Q: What does HSE06 + SOC give for p-type carriers in rhombohedral GaGeSe (space group #166)?
A: The Seebeck coefficient at 900 K and a carrier concentration of 1e+18 cm⁻³ is 589 μV/K, the Seebeck coefficient at 900 K and a carrier concentration of 1e+19 cm⁻³ is 401 μV/K, the Seebeck coefficient at 900 K and a carrier concentration of 1e+20 cm⁻³ is 214 μV/K and the Seebeck coefficient at 900 K and a carrier concentration of 1e+21 cm⁻³ is 78 μV/K.

Task: estimate the r²SCAN result for triclinic Mg5Rh4Ga2 (space group #2).
Answer: L* 79, colour parameter a* -1, CIELAB yellow-blue coordinate b* 6 and chroma C* 6

Q: What does PBEsol give for tetragonal NbCoSi (space group #129)?
A: The C33 is 428.6 GPa, the C44 is 112.9 GPa, the intraband plasma frequency ωp (isotropic average) is 2.726 eV, the intraband plasma frequency ωp (E ∥ ab) is 2.866 eV, the c-axis unscreened plasma energy is 2.421 eV and the mean ρ0 × λ over crystal directions is 21.62 10⁻¹⁶ Ω m².

Task: estimate the r²SCAN result for tetragonal Nd2Ni2In (space group #127).
Answer: 5d-projected local density of states at the Fermi level per eV per neodymium atom 0.62, 3d-projected local density of states at the Fermi level per eV per nickel atom 0.44, 5s-projected local density of states at the Fermi level per eV per indium atom 0.044 and 5p-projected local density of states at the Fermi level per eV per indium atom 0.61

Task: estimate the HSEsol result for the (10-10) surface of FeCo3Ni8 (space group P-31m) (7.4 Å film) (remark: doubtful: the cells may be in different spin or electronic states, so their differences needn't come from the stated change).
Answer: WF 4.3 eV

Task: estimate the HSE06 result for NaBeBi (space group P63/mmc).
Answer: C13 6.98 GPa, C33 34.44 GPa, C44 10.79 GPa, ν (Hill average) 0.217, aggregate compressional wave velocity VP 3.403 km s⁻¹ and aggregate shear-wave velocity VS 2.047 km s⁻¹

Q: What does r²SCAN give for hexagonal LaRh6Ge3As (space group #187)?
A: The Fermi-level density of states is 0.31 per eV per atom.

Task: estimate the r²SCAN result for Sc3Zn9Al2 (space group Immm).
Answer: Fermi-level density of states 0.36 per eV per atom

Task: estimate the r2SCAN+rVV10 result for a film of C2/m tantalum diantimonide (10-1) on Pm-3n trivanadium silicide (100).
Answer: interfacial work of separation 2.29 J/m2, shortest nearest-neighbor distance across the interface 2.59 Å and contact potential difference V_CPD 1.10 eV

Q: What does r²SCAN give for monoclinic BaSi7N10 (space group #7)?
A: The C44 is 100 GPa, the C55 is 117 GPa, the C66 is 118 GPa, the C15 is -15.1 GPa, the C25 is -17.6 GPa and the C35 is -10.0 GPa.

Task: estimate the r2SCAN+rVV10 result for a film of P63/mmc copper aluminum oxide (11-20) on Pca21 hafnium oxide (210).
Answer: interfacial work of separation 2.14 J/m2, shortest nearest-neighbor distance across the interface 1.75 Å and interface dipole potential step ΔV -0.35 eV

Q: What does r²SCAN give for tetragonal LaScPd5Si2 (space group #123)?
A: The ε″ (interband, 0.5 eV) is 40, the ε″ (interband, 0.75 eV) is 46, the ε″ (interband, 1 eV) is 39, the ε″ (interband, 1.25 eV) is 32, the ε″ (interband, 1.5 eV) is 26 and the ε″ (interband, 2 eV) is 26.

Task: estimate the r²SCAN result for Ir3Ni2 (space group R-3m).
Answer: ΔEf 0.0 eV atom⁻¹

Task: estimate the r²SCAN result for orthorhombic ScTi2Pd2In3 (space group #38).
Answer: 3d orbital population per Sc atom (occupied states) 1.8, occupied Sc 3d band centre relative to EF -2.19 eV, 3d orbital population per Ti atom (occupied states) 2.8, occupied Ti 3d band centre relative to EF -1.59 eV, 4d orbital population per Pd atom (occupied states) 9.2 and occupied Pd 4d band centre relative to EF -3.77 eV

Task: estimate the r2SCAN+rVV10 shifted to the HSE06 gap result for monoclinic C40H16Br2N8O2 (space group #5).
Answer: calculated absorption onset relative to the band gap 0.09 eV and ideal solar conversion efficiency of a 0.5 micron thick PV cell without phonon-assisted absorption 19.0 %

Task: estimate the r2SCAN+rVV10 with HSE06 band edges result for P4/mmm FePt(101) on P21/c La2SiO5(010) (remark: this method failed a lab check: a barrier's change between two metals on one substrate).
Answer: n-type Schottky barrier 2.78 eV and p-type Schottky barrier 3.46 eV

Task: estimate the r²SCAN result for tetragonal Fe2RuPt9 (space group #123).
Answer: avg. Bader vol. (Fe) 9.5 Å3, avg. Bader vol. (Ru) 13.3 Å3 and avg. Bader vol. (Pt) 16.1 Å3

Q: What does LDA give for a two-dimensional structure of triclinic SiAsS (space group #2) (1 layer)?
A: The surface ionisation energy is 5.8 eV.

Q: What does PBEsol+D3 give for tetragonal ordered Al0.8Ga0.2N (space group #82) (remark: doubtful)?
A: The electron band mass is 0.37 mₑ.

Q: What does r²SCAN give for Sc2WRuC3 (space group Cm)?
A: The C44 is 115 GPa, the C55 is 91.1 GPa, the C66 is 119 GPa, the C15 is 35.1 GPa, the C25 is 9.5 GPa and the C35 is 66.9 GPa.

Task: estimate the r2SCAN shifted to the HSE06 gap result for benitoite-type KCaP3O9.
Answer: refractive index perpendicular to the c axis at 589 nm 1.52 and index of refraction for c-polarized light (589 nm) 1.55

In the lab, Ti2N (I41/amd) shows a volume of 12.58 Å³/atom (diffraction).
Task: estimate the PBEsol result for Ti2N (space group Cmcm).
Answer: V/N 12 Å^3/atom

Task: estimate the r²SCAN result for a (11-20) slab of trigonal Ag2GaAlO4 (space group #164) (Ag2GaAlO4 termination above Ag2GaAlO4, from the bulk band edges).
Answer: surface ionisation energy 5.5 eV

Task: estimate the HSE06 result for orthorhombic Pd2CrSe2 (space group #72).
Answer: calculated bandgap energy 0.0 eV